HSE06 predicts that KMnPuTe3 in P21/m has a calculated band gap of 1.84 eV.
HSE06 gives Bi2CdPtO6 in R3, rhombohedral a calculated band gap of 2.14 eV.
MS1 gives ordered K0.5Na0.5SrCl3 in R3, rhombohedral (uniaxial strain ε = +1.5% along [11-20]) a calculated band gap of 6.18 eV.
r²SCAN predicts that ordered Y2Hf0.5Zr1.5O7 in R-3m, rhombohedral (under biaxial strain of -1.5% in the (0001) plane) has a calculated band gap of 3.38 eV.
r2SCAN+U predicts that LaBiMn2O6 in Pmc21, orthorhombic has a calculated band gap of 0.15 eV.
r2SCAN+rVV10 gives Mg3Ge6Sb8 in P4332 a calculated band gap of 0.99 eV.
r2SCAN+rVV10 predicts that PbHo5Te4 in I4/m, tetragonal (remark: 4f levels left out) has a calculated band gap of 0.00 eV.
r²SCAN predicts that Rb3Y2ScSe2S4 in P-3m1 has a calculated band gap of 1.93 eV.
r²SCAN gives Sr2GaIrO6 in C2/m, monoclinic a calculated band gap of 0.00 eV.
HSE06 predicts that the (100) ordered Hf0.5Zr0.5TaSi surface in I4mm, tetragonal (thickness t = 5.7 Å) has a calculated band gap of 0.00 eV.
HSE06 predicts that CdAs2 in I4122 has a calculated band gap of 0.92 eV. Experimentally, CdAs2 (I4122) has a band gap of 1.0 eV (298 K).
r2SCAN+rVV10 gives Hg2InSe in C2/m, monoclinic a calculated band gap of 0.00 eV.
OFR2 predicts that BaNbSb2 in R-3m, rhombohedral has a calculated band gap of 0.00 eV.
HSE06 gives KMgPCl6 in P312, trigonal (under biaxial strain of +1.2% in the (10-10) plane) a calculated band gap of 4.09 eV.
r2SCAN0 predicts that wolframite-type MgMoO4 has a calculated band gap of 4.94 eV. In the lab, MgMoO4 (C2/m) shows a band gap of 4.97 eV (single crystal, optical absorption edge).
QSGW predicts that CdSbP in I212121, orthorhombic has a calculated band gap of 0.62 eV.
r²SCAN gives Zr4Mo in C2/m, monoclinic a calculated band gap of 0.00 eV.
HSE06 gives PbLa2Te4 in I-42d, tetragonal a calculated band gap of 1.79 eV.
HSE06 predicts that CuGaOS in P21/c, monoclinic has a calculated band gap of 1.43 eV.
r2SCAN+U gives BiFeO3 in R-3, rhombohedral a calculated band gap of 2.31 eV.
HSE06 predicts that Pb2InTaO6 in P4/mmm, tetragonal has a calculated band gap of 2.84 eV.
HSE06 predicts that BaAuZn3 in I4mm, tetragonal (remark: doubtful: it relaxed to a cell whose proportions differ from the given one's by over 8%) has a calculated band gap of 0.00 eV.
LC-ωPBE gives Li2HgSnS2Te2 in C2, monoclinic (applied [010]–[001] shear of +3.6%) a calculated band gap of 6.35 eV.
BEEF-vdW predicts that Sc4AsS3 in I4/mmm, tetragonal has a calculated band gap of 0.00 eV.